Task: estimate the rVV10 result for C4H6I2N2Zn in Cmcm (at 4 GPa).
Answer: mean atomic volume 13.7 A^3/atom
When C4H6I2N2Zn (Cmcm) at ambient pressure is measured, the volume is 17.37 Å³/atom (220 K, diffraction).